crystal & space group & method & cell volume per atom [Å³/atom] & measured \\
\hline
Pd2Zn & #139 & r2SCAN & 14 & - \\
Tl2YPuO6 & #225 & r2SCAN & 16 & - \\
HfNbSb & #139 & r2SCAN & 21 & - \\
YV2Ru2 & I4/mmm & r2SCAN & 18 & - \\
Fr2FeSe2 & #72 & r²SCAN+rVV10 & 36 & - \\
Pd4Pt4Cu & #139 & r2SCAN & 15 & - \\
La3GeC & #62 & r2SCAN & 27 & - \\
La2SnO & #129 & r2SCAN & 27 & - \\
HfTaTi2N2 & #6 & PBEsol & 13 & - \\
Nb2W5 & #166 & PBEsol & 16 & - \\
Li2InAlSe3S & #1 & r2SCAN & 24 & - \\
Mg5FeSiO8 & #71 & HSE06 & 10 & - \\
brezinaite (Cr3S4) & - & r2SCAN & 17 & volume = 15.71 Å³/atom (diffraction) \\
YBO3 & R-3c & r2SCAN & 12 & YBO3 (Cmcm): volume = 10.89 Å³/atom (diffraction) \\
Pt5Au & #123 & HSE12 & 16 & - \\
Co5NiPt2 & Pbam & r2SCAN & 12 & - \\